DFT results

orthorhombic PdCuIr2 (F222) by PBEsol+DMFT => γ 8.844 mJ/(mol K²)
orthorhombic NiScSi (Imma) by PBEsol+DMFT => γ 5.388 mJ/(mol K²)
tetragonal NiNbBaAs2 (I-4m2) by PBEsol+DMFT => γ 12.145 mJ/(mol K²)
tetragonal PdTa2 (P4/nmm) by PBEsol+DMFT => γ 6.048 mJ/(mol K²)
orthorhombic Ru4Zr2HfGe2Si2 (Immm) by PBEsol+DMFT => γ 12.93 mJ/(mol K²)
rhombohedral Ni3Ge2 (R-3m) by PBEsol+DMFT => γ 8.765 mJ/(mol K²)
Sc3TiAu4 (P4/mmm) by PBEsol+DMFT => γ 26.680 mJ/(mol K²)
monoclinic In2Au2Pd3 (C2/m) by PBEsol+DMFT => γ 4.865 mJ/(mol K²)
AuNiBi2 (P-3m1) by PBEsol+DMFT => γ 5.140 mJ/(mol K²)
cubic Al4Mn8TiTa3 (Pm-3m) by PBEsol+DMFT => γ 140.11 mJ/(mol K²)
delafossite PdCoO2 (R-3m), +2.4% biaxial strain in the (0001) plane by PBEsol+DMFT => γ 1.540 mJ/(mol K²); vs expt.: unstrained PdCoO2 (R-3m): Sommerfeld coefficient = 1.28 mJ/(mol K²)
monoclinic PbSn3ZnNi2 (Cm) by PBEsol+DMFT => γ 6.916 mJ/(mol K²)
tetragonal MnTiSb (P4/nmm) by PBEsol+DMFT => γ 6.144 mJ/(mol K²)
Cd2LaRh (Cmcm) by PBEsol+DMFT => γ 5.768 mJ/(mol K²)
Ir2Co (C2/m), (100) surface, 9.3 Å film by PBEsol+DMFT => γ 23.604 mJ/(mol K²)
hexagonal Ni5Ir (P-62m), (10-10) facet, thickness t = 7.5 Å by PBEsol+DMFT => γ 68.28 mJ/(mol K²)
hexagonal Fe3As (P63/mmc) by PBEsol+DMFT => γ 146.20 mJ/(mol K²)
cubic SnRhZrLi (F-43m), (110) facet, thickness t = 6.8 Å by PBEsol+DMFT => γ 5.044 mJ/(mol K²)
hexagonal Ir3Mo (P63/mmc) by PBEsol+DMFT => γ 7.024 mJ/(mol K²)
Sm3CoSn (Pm-3m) by PBEsol+DMFT => γ 9.330 mJ/(mol K²)
tetragonal ordered Hf0.5Ti0.5Li (P4mm), constrained to the HfTiAg2 lattice by PBEsol+DMFT => γ 4.466 mJ/(mol K²)
Zr3Ti3Ge2P (P-62m) by PBEsol+DMFT => γ 6.831 mJ/(mol K²)
Ni2Te (Cmcm), +1% biaxial strain in the (010) plane by PBEsol+DMFT => γ 11.538 mJ/(mol K²)
orthorhombic GaAl2Pd3Zr3 (Amm2) by PBEsol+DMFT => γ 7.830 mJ/(mol K²)
BaSrHfNbO6 (F-43m) by PBEsol+DMFT => γ 10.62 mJ/(mol K²)
Ti4CN3 (Pmmm), on the lattice of Zr4CN3 by PBEsol+DMFT => γ 14.136 mJ/(mol K²)
tetragonal Al4NiRh3 (P4/mmm) by PBEsol+DMFT => γ 9.856 mJ/(mol K²)
orthorhombic Rh3AsP (I212121), +2.4% isotropic strain within the (100) plane by PBEsol+DMFT => γ 5.875 mJ/(mol K²)
orthorhombic Ni3PdCo (Imm2), uniaxial strain ε = -1.2% along [001] by PBEsol+DMFT => γ 130.70 mJ/(mol K²)
Ni5AsTe2 (I4/mmm) by PBEsol+DMFT => γ 16.320 mJ/(mol K²)
tetragonal GaCu2AuS4 (I-42m), -1% isotropic strain within the (001) plane by PBEsol+DMFT => γ 17.408 mJ/(mol K²)
Zr2TiC2 (C2/m) by PBEsol+DMFT => γ 5.260 mJ/(mol K²)